Calculated properties

* B2CuZr2 (Cmmm): PET-OMAD-S (machine-learned potential) (remark: without LO-TO splitting) highest Γ-point phonon frequency 804 cm⁻¹
* Cd3HgTe4 (R3m), uniaxially strained by +2.25% along [1-100]: Stillinger-Weber (force field) (remark: without LO-TO splitting) highest Γ-point phonon frequency 201 cm⁻¹
* In2MgS2Se2 (R-3m): r2SCAN+rVV10 (remark: without LO-TO splitting) highest Γ-point phonon frequency 406 cm⁻¹
* AgInGa4S4Se4 (P-42m), +2.25% shear strain between [110] and [001]: PET-OMAD-S (machine-learned potential) (remark: without LO-TO splitting) highest Γ-point phonon frequency 328 cm⁻¹
* Al4NiRh3 (P4/mmm): HSE06 (remark: without LO-TO splitting) highest Γ-point phonon frequency 431 cm⁻¹
* HfMnS6Sc2 (R3): r²SCAN (remark: without LO-TO splitting) highest Γ-point phonon frequency 358 cm⁻¹
* Hg8S3SeTe4 (P3m1): r²SCAN (remark: without LO-TO splitting) highest Γ-point phonon frequency 251 cm⁻¹
* Ba4FeTi2O10 (Cmce): r2SCAN+U (remark: without LO-TO splitting) highest Γ-point phonon frequency 797 cm⁻¹
* 1T-HfSe2: rVV10 (remark: without LO-TO splitting) highest Γ-point phonon frequency 206 cm⁻¹
* L12 TaCo3 (Pm-3m): r²SCAN (remark: without LO-TO splitting) highest Γ-point phonon frequency 264 cm⁻¹
* Ba2FeSbO6 (Fm-3m): PET-OMat-S (machine-learned potential) (remark: not the ground state; without LO-TO splitting) highest Γ-point phonon frequency 678 cm⁻¹
* Cr2Mo3Nb3 (Immm): MACE-MPA-0 (machine-learned potential) (remark: without LO-TO splitting) highest Γ-point phonon frequency 275 cm⁻¹
* GeSi5 (Imm2): PBEsol (remark: without LO-TO splitting) highest Γ-point phonon frequency 499 cm⁻¹
* Bi2Pb3Te6 (R-3m): r2SCAN+rVV10 (remark: without LO-TO splitting) highest Γ-point phonon frequency 137 cm⁻¹
* BiInSe2 (R-3m): r²SCAN (remark: without LO-TO splitting) highest Γ-point phonon frequency 131 cm⁻¹
* chalcopyrite CuGaS2 (I-42d), uniaxially strained by -1% along [110]: PET-OMat-S (machine-learned potential) (remark: without LO-TO splitting) highest Γ-point phonon frequency 345 cm⁻¹; vs experiment: unstrained CuGaS2 (chalcopyrite, I-42d): highest zone-centre phonon = 372 cm⁻¹ (Raman spectroscopy)